formula, symmetry, case, functional, remark, result, expt.
C7H7ClN2S, P-1, -, r²SCAN+rVV10, -, electron effective mass at 8° from [11−1] 2.7 m0; electron effective mass at 21° from [1−1−1] 5.7 m0, -
ordered Cd0.5Hg0.5Te, P4/mmm, 1 + 1 superlattice, AM05, -, calculated bandgap energy 0.00 eV, -
Fe7Mn2, P-3m1, -, r²SCAN, -, average partial charge on manganese by Bader partitioning 0.30 e; average partial charge on iron by Bader partitioning -0.08 e, -
ZnCu2GeTe4, I-42m, -0.75% uniaxial strain along [100], r²SCAN, -, cell parameter along the c axis 12.02 Å; density 5.931 g/cm^3; mean nearest-neighbour distance 2.578 Å; shortest Cu–neighbor distance in the first coordination shell 2.552 Å; maximum first-shell Cu–neighbour separation r_max 2.553 Å; average transverse strain 0.265 %, "unstrained ZnCu2GeTe4 (stannite, I-42m): density = 6.067 g/cm³ (300 K, X-ray); unstrained ZnCu2GeTe4 (I-42m): c = 11.85 Å (powder)"
AgFrGeO3, C2/m, -, r²SCAN, -, number of electrons in occupied 2p states per O atom 5.0; occupied O 2p band center relative to the valence band maximum -2.90 eV, -
PdSrGeSi2, I4mm, -, r²SCAN, -, calculated bandgap energy 0.00 eV, -
Hf2Rh3Al9, C2/c, -, r²SCAN, -, N(E_F) 0.11 per eV per atom, -
Ruddlesden-Popper distrontium iridium tetroxide, -, -, r²SCAN, "In frozen waves, with the same functional and other k-points, the mode nearest to the one at 633 cm⁻¹ lies at 658, so that frequency is doubtful", rate of change of the top mode's frequency with pressure 9.1 cm-1/GPa; Grueneisen coefficient of the highest-lying vibrational mode 1.84; smallest Gruneisen parameter of phonon modes at 50 cm-1 and above -0.2; bulk modulus of elasticity 143 GPa, "bulk modulus = 162 GPa (20 K, synchrotron powder XRD in a diamond anvil cell with helium)"